## NbMoSi4 in P6422, hexagonal
r2SCAN results
shear modulus: 160 GPa
Young's modulus: 380 GPa

## ordered Mg0.5Zn0.5O in P-4m2, tetragonal
PBEsol results
hole mass (harmonic mean over directions): 0.806 m_e
shear modulus (Hill average): 42.00 GPa
Young's modulus (Hill average): 114.0 GPa
elastic constant C11: 213.7 GPa
elastic constant C12: 71.36 GPa

## Ba2SrPt in P3m1, trigonal
r²SCAN+rVV10 results
density: 4.95 g/cm³
energy above competing phases: 39 meV/atom
cohesive energy: 3.59 eV/atom
states at Fermi level: 0.62 per eV per atom

## Cd2ZnTe3 in I-4m2, tetragonal
PET-OMAD-S (machine-learned potential) results
volume: 32.1 Å³/atom

## CoNiGa3 in P3m1, (10-10) surface
RPBE results
adsorption energy of H by RPBE: -0.24 eV
adsorption energy of S by RPBE: -1.39 eV
adsorption energy of H less that of S by RPBE: 1.15 eV

## Ti3SiCN3 in P4mm
SevenNet-l3i5 (machine-learned potential) results
lowest optical phonon at the zone centre (negative if imaginary): -308.9 cm⁻¹

## GaOI in Pca21
r2SCAN results
hole mass in the heaviest direction: 19.38 mₑ
holes' distance to the next band at their edge: 0.25 eV
electrons' least distance to the next band, among the states near their edge: 2.55 eV
holes' least distance to the next band, among the states near their edge: 0.11 eV
distance from the electrons' edge to the other spin's: 0.00 eV
distance from the holes' edge to the other spin's: 0.00 eV

## SnF3 in R-3, rhombohedral
r²SCAN+rVV10 results
calculated band gap: 3.56 eV

## RbNb2O4 in Cmc21, orthorhombic
r2SCAN results
calculated band gap: 0.00 eV

## half-Heusler ScNiSb, -0.5% biaxial strain in the (111) plane
PBEsol results
lowest optical phonon at the zone centre (negative if imaginary): 204.8 cm⁻¹
mean lattice thermal conductivity at 300 K: 15.76 W/(m K)
lattice thermal conductivity across the c axis at 300 K: 15.86 W/(m K)
lattice thermal conductivity along the c axis at 300 K: 15.56 W/(m K)
mean lattice thermal conductivity at 300 K with a single isotope of each element: 16.27 W/(m K)
observed: unstrained ScNiSb (F-43m): thermal conductivity 8.1 W/(m K) (295 K, measured total)

## PbZnTe2 in R3m, rhombohedral
HSE06 results
calculated band gap: 1.15 eV

## Th2N2S in P-3m1
an optimally tuned hybrid with spin-orbit coupling results
calculated band gap: 2.29 eV